Cu2MnTe3 (P21/m) was studied in r²SCAN, where its bulk modulus B equals 22 GPa.
Within PET-OMat-S (machine-learned potential), Nb4WSi3 (I4/mcm) is found to have a bulk modulus B of 197 GPa.
ScLaRu2Sn2 (P4mm) was studied in MACE-MPA-0 (machine-learned potential), where its bulk modulus B equals 60 GPa.
Within GGA-PBEsol, InAl4GaN6 (Cm) is found to have a bulk modulus B of 187 GPa.
Within r²SCAN, Fe2Pd7 (C2/m) is found to have a bulk modulus B of 184 GPa.
C9H7BrN2O4 (P21) was studied in r2SCAN+rVV10, where its bulk modulus B equals 13 GPa.
Sc6CSb2 (Fm-3m) was studied in r²SCAN, where its bulk modulus B equals 83 GPa.
Within r²SCAN, Na2CoAlO4 (P2/c) is found to have a bulk modulus B of 154 GPa.
Zr3CoAl3Sn2 (P-62m) was studied in r²SCAN, where its bulk modulus B equals 111 GPa.
Within GGA-PBEsol, SnSi3O8 (Cmmm) is found to have a bulk modulus B of 261 GPa.
Within r2SCAN+U, MgFeAlO4 (P4122) is found to have a bulk modulus B of 186 GPa.
Within PET-MAD-S 1.6 (machine-learned potential), RaSr2Se3 (P-3m1) is found to have a bulk modulus B of 40 GPa.
Nb2CSe2 (R-3m) was studied in rVV10, where its bulk modulus B equals 66 GPa.
Within r²SCAN, ZrWAl (Imma) is found to have a bulk modulus B of 167 GPa.
ScZrFeSi2 (C2/m) was studied in r²SCAN, where its bulk modulus B equals 127 GPa.
Within r²SCAN, Sr2IrCuC (P4/mmm) is found to have a bulk modulus B of 70 GPa.
SrY3Ag4 (P4/mmm) was studied in r²SCAN, where its bulk modulus B equals 59 GPa.
Within r²SCAN, Nb3PSe3 (P63/m) is found to have a bulk modulus B of 85 GPa.
Within r²SCAN, SrCaPd2As2 (P-3m1) is found to have a bulk modulus B of 74 GPa.
Within r²SCAN, WPdPt2 (P4/mmm) is found to have a bulk modulus B of 251 GPa.
Within r²SCAN, VFeNiPt (I-4m2) is found to have a bulk modulus B of 196 GPa.
Within r²SCAN, Sc3NiIr2Al3 (P-62m) is found to have a bulk modulus B of 138 GPa.
In the lab, KBe2(BO3)F2 (R-3c) shows a bulk modulus of 31 GPa (synchrotron powder XRD to 10.2 GPa). Within r²SCAN, KBe2(BO3)F2 (R-3c) is found to have a bulk modulus B of 54 GPa.
Experiment gives HfGeO4 (I41/a) a bulk modulus of 242 GPa (high-pressure angle-dispersive powder X-ray diffraction). Within SevenNet-0 (machine-learned potential), HfGeO4 (I-4m2) is found to have a bulk modulus B of 169 GPa.
Rb2Hg3Se4 (Ibam) was studied in r2SCAN+rVV10, where its bulk modulus B equals 26 GPa.
Ti3Mo3B4 (Amm2) was studied in r²SCAN, where its bulk modulus B equals 254 GPa.
Within r2SCAN+U, Al3WMo4O20 (P-1) is found to have a bulk modulus B of 40 GPa.
CsNaTe (P4/nmm) was studied in r²SCAN, where its bulk modulus B equals 16 GPa.
Within r²SCAN, Ti3Ir2Ge3 (P-62m) is found to have a bulk modulus B of 164 GPa.
Within r²SCAN, Y2Ni3IrSi4 (P-4m2) is found to have a bulk modulus B of 161 GPa.
La5InTe8 (I-4) was studied in r2SCAN+rVV10, where its bulk modulus B equals 50 GPa.
Within r²SCAN, CsMg2Cd2As3 (P-4m2) is found to have a bulk modulus B of 30 GPa.